Reported measurements

| compound | unit-cell volume, experimental |
|---|---|
| Sb2Te3 (R-3m, hexagonal axes, 15 atoms per cell) | 478.4 Å³, or 31.89 Å³ per atom |
| BaCoSiO4 (P63, Z = 6, Guinier powder X-ray diffraction) | 625.8 Å³, or 14.90 Å³ per atom |
| FeHC5O4 (C2/m, 44 atoms per cell, 293 K, diffraction) | 454.5 Å³, or 10.33 Å³ per atom |
| MnTe (α, NiAs type, P63/mmc, 4 atoms per cell, 298 K) | 99.96 Å³, or 24.99 Å³ per atom |
| GaMo4Se8 (F-43m, Z = 4, 300 K, diffraction) | 1062 Å³, or 20.42 Å³ per atom |
| DyAsO4 (I41/amd, Z = 4, diffraction) | 314.5 Å³, or 13.10 Å³ per atom |
| K2MoCl5O (Pnma, Z = 4, diffraction) | 907.7 Å³, or 25.21 Å³ per atom |
| KZnB3O6 (P-1, 22 atoms per cell, 93 K, diffraction) | 269.4 Å³, or 12.24 Å³ per atom |
| C2H4O2N (Pbca, Z = 8, 120 K, diffraction) | 603.6 Å³, or 8.38 Å³ per atom |
| Mg3Cd (D0_19, P63/mmc, Z = 2) | 175.2 Å³, or 21.90 Å³ per atom |
| Na4SnS4 (P-421c, 18 atoms per cell, powder X-ray diffraction) | 428.4 Å³, or 23.80 Å³ per atom |
| Be5Pt (F-43m, 24 atoms per cell, single crystal, single-crystal X-ray diffraction) | 212.9 Å³, or 8.87 Å³ per atom |